{"formula": "Li4ZnO3", "sg": "I-4m2", "xc": "QSGW", "calculated electronic band gap [eV]": 7.63}
{"formula": "K4Fe(CN)5", "sg": "Cm", "xc": "DFT (r2SCAN)", "calculated electronic band gap [eV]": 1.07}
{"formula": "SiPb", "sg": "P63mc", "case": "(11-20) surface, 4.4 Å film", "xc": "PBE+D3(BJ)", "calculated electronic band gap [eV]": 0.50}
{"formula": "3C-SiC", "sg": "F-43m", "case": "-2.4% uniaxial strain along [110], other dimensions held", "xc": "PBE0", "calculated electronic band gap [eV]": 2.96, "lab value": "unstrained SiC (3C, F-43m): band gap = 2.2 eV (bulk)"}
{"formula": "Zn2AsN3", "sg": "Cmc21", "xc": "hybrid DFT (HSE06)", "calculated electronic band gap [eV]": 3.03}
{"formula": "Ba5Zn2ON4", "sg": "I4/mmm", "xc": "hybrid DFT (HSE06)", "calculated electronic band gap [eV]": 1.30}
{"formula": "NiAs-type MgS", "xc": "hybrid DFT (HSE06)", "calculated electronic band gap [eV]": 4.48}
{"formula": "WC-type NbN", "sg": "P-6m2", "case": "+1% biaxial strain in the (11-20) plane", "xc": "LDA (VWN)", "calculated electronic band gap [eV]": 0.00, "lab value": "unstrained NbN (phase not stated): band gap = 0 eV (a metal, no gap)"}
{"formula": "MnPd2F6", "sg": "P312", "xc": "r2SCAN+U", "calculated electronic band gap [eV]": 1.35}
{"formula": "AlBP2", "sg": "P-4m2", "xc": "DFT (PBEsol)", "calculated electronic band gap [eV]": 0.50}
{"formula": "Li2BaZn2O4", "sg": "P4/m", "xc": "TASK", "calculated electronic band gap [eV]": 3.91}
{"formula": "Li2Sc2Sb2O", "sg": "I4/mmm", "xc": "r2SCAN+rVV10", "calculated electronic band gap [eV]": 0.00}
{"formula": "K4MgZnSn2", "sg": "C2/m", "case": "start: r²SCAN", "xc": "GW (G₀W₀@r2SCAN)", "calculated electronic band gap [eV]": 0.81}
{"formula": "FeNiH", "sg": "P4/mmm", "xc": "DFT (r2SCAN)", "calculated electronic band gap [eV]": 0.00}
{"formula": "CsYO2", "sg": "P63/mmc", "xc": "hybrid DFT (HSE06)", "calculated electronic band gap [eV]": 4.24}
{"formula": "CrNbO4(1 0 0)", "sg": "I-4m2", "case": "7.7 Å film", "xc": "AM05", "calculated electronic band gap [eV]": 0.22, "lab value": "bulk CrNbO4 (alloy, P42/mnm): band gap = 2.39 eV (UV-vis diffuse reflectance)"}
{"formula": "Cd2STe", "sg": "P-4m2", "case": "+1.5% biaxial strain in the (001) plane", "xc": "DFT (r2SCAN)", "calculated electronic band gap [eV]": 1.00}
{"formula": "HgVO3", "sg": "P21/c", "xc": "GW (G₀W₀@r2SCAN)", "calculated electronic band gap [eV]": 3.31}
{"formula": "Cs2BaCl4", "sg": "I-42d", "xc": "DFT (PBE)", "calculated electronic band gap [eV]": 4.95}
{"formula": "BeZnS2", "sg": "R3m", "case": "+1.5% uniaxial strain along [0001], other dimensions held", "xc": "GLLB-SC", "calculated electronic band gap [eV]": 4.60}
{"formula": "Rb2LiAlF6", "sg": "Fm-3m", "xc": "TASK", "calculated electronic band gap [eV]": 11.47}
{"formula": "perovskite KMgF3", "sg": "Pm-3m", "case": "at 3 GPa", "xc": "GW (G₀W₀@PBE)", "calculated electronic band gap [eV]": 11.75}
{"formula": "Sr(OH)2", "sg": "P-3m1", "xc": "hybrid DFT (HSE06)", "calculated electronic band gap [eV]": 5.63}
{"formula": "ordered InP0.2As0.2Sb0.6", "sg": "R3m", "xc": "PBEsol+D3(BJ)", "calculated electronic band gap [eV]": 0.00}
{"formula": "BaSrSn", "sg": "P4/nmm", "xc": "r2SCAN+rVV10", "calculated electronic band gap [eV]": 0.24}
{"formula": "KTh2SbTe3", "sg": "Cc", "xc": "hybrid DFT (HSE06)", "calculated electronic band gap [eV]": 1.00}
{"formula": "ordered Hf0.25Zr0.25Ti0.5O2", "sg": "Pmm2", "xc": "RPBE", "calculated electronic band gap [eV]": 2.28}
{"formula": "SnPbSSe", "sg": "P3m1", "case": "on the lattice of ZnPbSSe", "xc": "rev-vdW-DF2", "calculated electronic band gap [eV]": 0.00}
{"formula": "FeSc2Te2", "sg": "I-42d", "xc": "hybrid DFT (HSE06)", "calculated electronic band gap [eV]": 0.00}
{"formula": "SrPbSn", "sg": "Cmcm", "xc": "r2SCAN+rVV10", "calculated electronic band gap [eV]": 0.00}
{"formula": "PbZrO3", "sg": "R3c", "xc": "hybrid DFT (HSE06)", "calculated electronic band gap [eV]": 4.07}
{"formula": "GeCF8", "sg": "F-43m", "xc": "hybrid DFT (HSE06)", "calculated electronic band gap [eV]": 8.52}